DFT results

[HSE06] corundum-type Mg4Nb2O9: heat of formation = -2.77 eV/atom; vs observed: formation enthalpy -4424 kJ/mol (powder, DSC heat of reaction of MgO with Nb2O5)
[PBEsol] cubic perovskite BaMoO3 [Pm-3m]: heat of formation = -2.49 eV/atom; vs observed: formation enthalpy -1227 kJ/mol, or -2.543 eV per atom (at 298 K, by bomb calorimetry and emf)
[r2SCAN+rVV10] Pb2YInS5 [Cmc2_1]: heat of formation = -1.18 eV/atom
[r2SCAN+rVV10] Tl4ThSe4 [C2/m]: heat of formation = -1.00 eV/atom